{"compound": "NaLi2Bi", "space_group": "Fm-3m", "method": "PET-MAD, by thermodynamic integration", "Tm (universal MLIP) [K]": 885, "latent heat of fusion (universal MLIP) [kJ/mol]": 37.2, "ΔV/V on melting (uMLIP) [%]": 13.5}
{"compound": "wurtzite aluminum nitride (AlN)", "system": "P = 10 GPa", "method": "PBEsol", "lowest zone-centre optic mode frequency (negative when imaginary) [cm⁻¹]": 235.0, "mean coefficient of linear thermal expansion at room temperature [ppm/°C]": 2.147, "α⊥c(300 K) [ppm/°C]": 2.457, "linear thermal expansion coefficient parallel to the c axis at room temperature [ppm/°C]": 1.529, "Grüneisen parameter at room temperature": 0.634, "Cp(300 K) [J/(mol K)]": 29.28, "observed": "AlN (P63mc) at ambient pressure: linear thermal expansion coefficient 4.6 10⁻⁶/K (98% AlN ceramic), linear thermal expansion coefficient 5.3 10⁻⁶/K (in the basal plane, 293 to 1073 K), linear thermal expansion coefficient 4.2 10⁻⁶/K (along c, 293 to 1073 K); AlN (wurtzite, P63mc) at ambient pressure: heat capacity 30.6 J/(mol K) (300 K)"}
{"compound": "K2TaSbO6", "space_group": "Imma", "system": "element: Sb", "method": "r2SCAN, harmonic, at constant volume", "Cv (r2SCAN, harmonic, T = 298 K) [J/(mol K)]": 195}
{"compound": "SrRu2P2", "space_group": "I4/mmm", "method": "PBEsol", "lowest zone-centre optic mode frequency (negative when imaginary) [cm⁻¹]": 100.8, "mean coefficient of linear thermal expansion at room temperature [ppm/°C]": 11.11, "Grüneisen parameter at room temperature": 1.229, "Cp(300 K) [J/(mol K)]": 113.10, "S at 298.15 K [J/(mol K)]": 141.75}
{"compound": "TaV2B6", "space_group": "R-3m", "method": "PBEsol", "mean coefficient of linear thermal expansion at room temperature [ppm/°C]": 5.720, "Grüneisen parameter at room temperature": 1.609, "Cp(300 K) [J/(mol K)]": 143.46, "S at 298.15 K [J/(mol K)]": 111.78}
{"compound": "NpCoB4", "space_group": "Pbam", "method": "PBEsol, quasi-harmonic to first order, at constant pressure, with the electrons' part, if any", "molar heat capacity Cp at room temperature using the PBEsol functional [J/(mol K)]": 105.0}
{"compound": "Cu3Au-type PtCu3", "method": "PET-OMAD-S (machine-learned potential)", "mean coefficient of linear thermal expansion at room temperature [ppm/°C]": 13.62, "Grüneisen parameter at room temperature": 2.360, "Cp(300 K) [J/(mol K)]": 97.60, "S at 298.15 K [J/(mol K)]": 139.76}
{"compound": "CaWO4", "space_group": "I41/a", "method": "PET-OMAD-S (machine-learned potential)", "mean coefficient of linear thermal expansion at room temperature [ppm/°C]": 10.86, "Grüneisen parameter at room temperature": 1.074, "Cp(300 K) [J/(mol K)]": 115.14, "S at 298.15 K [J/(mol K)]": 131.58, "observed": "linear thermal expansion coefficient 14.1 10⁻⁶/K (scheelite, polycrystal, 298 to 1123 K, dilatometry), Grüneisen parameter 1.248 (tetragonal, 293 K, Hill average of single-crystal elastic constants), heat capacity 27.9 cal/(mol K) (292 to 322 K, mean over range), standard entropy 126.4 J/(mol K) (298.15 K, evaluated compilation)"}
{"compound": "TlCaI3", "space_group": "Pnma", "method": "a learned potential, harmonic, at constant volume, on a structure that the potential relaxed and DFT didn't", "constant-volume heat capacity CV at 298 K (MLIP, harmonic approximation) [J/(mol K)]": 122.5}
{"compound": "thallium antimony telluride (TlSbTe2)", "space_group": "R-3m", "method": "PBEsol", "lowest zone-centre optic mode frequency (negative when imaginary) [cm⁻¹]": 51.71, "mean coefficient of linear thermal expansion at room temperature [ppm/°C]": 20.01, "Grüneisen parameter at room temperature": 1.725, "Cp(300 K) [J/(mol K)]": 101.56, "S at 298.15 K [J/(mol K)]": 210.88}
{"compound": "CsCl-type RhIn", "method": "PBEsol", "mean coefficient of linear thermal expansion at room temperature [ppm/°C]": 11.29, "Grüneisen parameter at room temperature": 2.383, "Cp(300 K) [J/(mol K)]": 49.82, "S at 298.15 K [J/(mol K)]": 74.46}
{"compound": "Ca2BN2Cl", "space_group": "R-3m", "method": "PBEsol, harmonic", "PBEsol first phonon gap edge ratio (upper/lower, 1 if gapless)": 1.37, "harmonic ZPVE at the GGA-PBEsol level [meV atom⁻¹]": 72.8, "vibrational entropy at 298 K (PBEsol) [J/(mol K)]": 133.8}